Computed values

Task: estimate the HSE06 result for Sb2(SO4)3 (R-3).
Answer: computed band gap 5.79 eV

Q: What does r²SCAN+rVV10 give for the (001) surface of SbOF3 (P-1) (ending in F over F and SbF)?
A: The tensile surface stress averaged over directions is 0.4 N/m.

Q: What does r²SCAN+rVV10 give for In4GeSb2Te (I-42m)?
A: The vibrational free energy (50 K) is 21 meV/atom, the vibrational free energy (100 K) is 13 meV/atom, the vibrational free energy (200 K) is -15 meV/atom, the vibrational free energy (298 K) is -55 meV/atom, the vibrational free energy (600 K) is -221 meV/atom and the vibrational free energy (1000 K) is -500 meV/atom.

Q: What does r2SCAN give for BaPd3Ge (Imma)?
A: The quadrupole coupling size (Ge) is 51.8 MHz and the highest NQR line (Ge) is 8.63 MHz.

Task: estimate the r2SCAN result for a silicon–aluminum defect pair (Si_C–Al_Si) in 4H-SiC (remark: Al_Si–Si_C(+5) may not be converged; Al_Si–Si_C(+4) may not be converged).
Answer: transition level above valence band (+5/+4) -0.32 eV

Task: estimate the r2SCAN result for Ru2Rh (Cm).
Answer: colour CIELAB (L*) 88, colour CIELAB (a*) -1, colour CIELAB (b*) -1 and colour CIELAB (C*) 1

Task: estimate the r²SCAN + spin-orbit coupling result for n-type conduction in Hf3PN6 (Cmc2_1) (remark: The undoped crystal's own electrons and holes change the coefficient by 10 μV/K or more up to 10²¹ per cm³ at 300 K, up to 10²¹ at 600 K and up to 10²¹ at 900 K, and the second set's often at heavier doping and lower temperature too. Those values, of which some even have their sign reversed, hang on the overlap, and on giving electrons and holes the same relaxation time. r2SCAN can close a real gap. HSE06 gives these bands no gap).
Answer: Seebeck coefficient at 600 K (doping 1e+18 per cm³) -2 μV/K, Seebeck coefficient at 600 K (doping 1e+19 per cm³) -2 μV/K, Seebeck coefficient at 600 K (doping 1e+20 per cm³) -2 μV/K and Seebeck coefficient at 600 K (doping 1e+21 per cm³) 0 μV/K

Q: What does PBEsol give for Ni3Rh3Al2 (Pmmm)?
A: The volume is 12.2 Å³/atom.

Task: estimate the r²SCAN+rVV10 result for TiNbTe4 (C2/m).
Answer: mean Bader charge (Ti) 1.45 e, mean Bader charge (Nb) 1.27 e and mean Bader charge (Te) -0.68 e

Q: What does r2SCAN give for Ba2Pd5Au12 (R-3m)?
A: The colour CIELAB (L*) is 77, the colour CIELAB (a*) is 0.00, the colour CIELAB (b*) is 2 and the colour CIELAB (C*) is 2.

Task: estimate the r2SCAN result for NaHgIn (P-6m2).
Answer: states at Fermi level with spin-orbit coupling 0.30 per eV per atom

Q: What does HSE06 give for an ordered CuIn0.5Al0.5Se1.5S0.5(010) slab (P1) (Se termination above In, from the bulk band edges)?
A: The surface ionization energy is 5.80 eV.

Task: estimate the r2SCAN result for TiNi12Sn3 (P4/mmm).
Answer: width of hyperbolic range 0.00 eV and mean interband ε2 from 800 to 2500 nm 63

Task: estimate the r²SCAN+rVV10 result for amorphous Ge5Te80Se15 (remark: a learned potential made the glass; its conductivities tend to be high).
Answer: Cahill-Pohl minimum thermal conductivity at 300 K 0.23 W/(m K), Cahill-Pohl minimum thermal conductivity at high temperature 0.23 W/(m K), longitudinal speed of sound 2.15 km/s and transverse speed of sound 1.14 km/s

Q: What does r²SCAN+rVV10 give for Fe5S8 (P2)?
A: The density is 4.12 g/cm³, the cohesive energy is 4.17 eV/atom and the states at Fermi level is 0.487 per eV per atom.

Task: estimate the r²SCAN+rVV10 result for BiSeI (Pnma).
Answer: computed least direct gap 1.84 eV
Experimentally, BiSeI (Pnma) has a smallest direct gap of 1.39 eV (film, room-temperature photoluminescence peak).

Q: What does PBEsol give for ZrTiW2C3 (Cm)?
A: The density of states within about 0.2 eV of the Fermi level is 0.381 states/eV per atom.

Q: What does RPA@r²SCAN give for WPt3 (P6_3/mmc)?
A: The formation energy is -0.23 eV/atom.

Q: What does r²SCAN + spin-orbit coupling give for RhPd15Cu4 (P4/mmm)?
A: The magnetic anisotropy constant is -0.098 MJ/m³, the magnetic anisotropy energy is -0.17 meV per magnetic atom and the spin magnetisation is 0.17 T.

Q: What does r²SCAN+rVV10 shifted to the HSE06 gap give for ordered MoSe1.5S0.5 (P3m1)?
A: The refractive index at long wavelengths is 3.59, the electronic permittivity is 12.9, the refractive index at 589 nm is 4.42, the birefringence at long wavelengths is 0.768, the birefringence at 589 nm is 1.453 and the onset of direct absorption at 1 per μm is 1.87 eV.

Q: What does r2SCAN give for Ta3W (Immm)?
A: The field gradient Vzz (W) is -4.27 ×10²¹ V/m² and the field gradient's asymmetry (W) is 0.11.

Q: What does r2SCAN give for Re3B (R-3c)?
A: The volume is 12.8 Å³/atom.
Experiment gives Re3B (Cmcm) a volume of 12.21 Å³/atom (diffraction).

Task: estimate the r²SCAN+rVV10 result for amorphous Si89B11 at 2.244 g/cm³ (remark: a learned potential made the glass).
Answer: pressure -2.0 GPa

Q: What does r²SCAN+rVV10 give for (C4H4N2)(C4H4O4) (P-1)?
A: The electrons per atom (filled shells, C 2p) is 2.6, the band centre from the valence band top (filled shells, C 2p) is -4.83 eV, the electrons per atom (filled shells, H 1s) is 0.6, the band centre from the valence band top (filled shells, H 1s) is -5.75 eV, the electrons per atom (filled shells, O 2p) is 4.7 and the band centre from the valence band top (filled shells, O 2p) is -3.09 eV.

Q: What does HSE06 + spin-orbit coupling give for positive charge carriers (holes) in BaSeO3 (P2_1/m)?
A: The Seebeck coefficient at 600 K (doping 1e+18 per cm³) is 732 μV/K, the Seebeck coefficient at 600 K (doping 1e+19 per cm³) is 534 μV/K, the Seebeck coefficient at 600 K (doping 1e+20 per cm³) is 336 μV/K and the Seebeck coefficient at 600 K (doping 1e+21 per cm³) is 150 μV/K.

Task: estimate the r2SCAN result for Mg3Pd2In4 (C2/m).
Answer: mean Bader basin volume (Mg) 8.1 Å³, mean Bader basin volume (Pd) 26.6 Å³ and mean Bader basin volume (In) 28.3 Å³

Q: What does r2SCAN give for BaCu2Se3 (P21/m)?
A: The interband ε2 (3 eV) is 3.0 and the interband ε2 (5 eV) is 6.8.

Task: estimate the r2SCAN result for TiMnCo2Ir2Ga2 (P-4m2).
Answer: bulk modulus 206 GPa

Q: What does r2SCAN give for SrIr2GeSi (P4/nmm)?
A: The states at the Fermi level is 0.45 per eV per atom.

Q: What does r²SCAN with HSE06's shift give for amorphous Ge40Se39S21 (remark: a learned potential made the glass)?
A: The refractive index at 1550 nm is 2.729.

Task: estimate the rVV10 result for ZrPt2S2Se4 (C2/m).
Answer: hole mass (harmonic mean over directions) 0.609 m_e

Q: What does r2SCAN give for a silicon–aluminum defect pair (Si_Hf–Al_Hf) in o-HfO2 (Pca2_1)?
A: The transition level above valence band (0/-1) is 0.34 eV and the transition level above valence band (-1/-3) is 4.39 eV.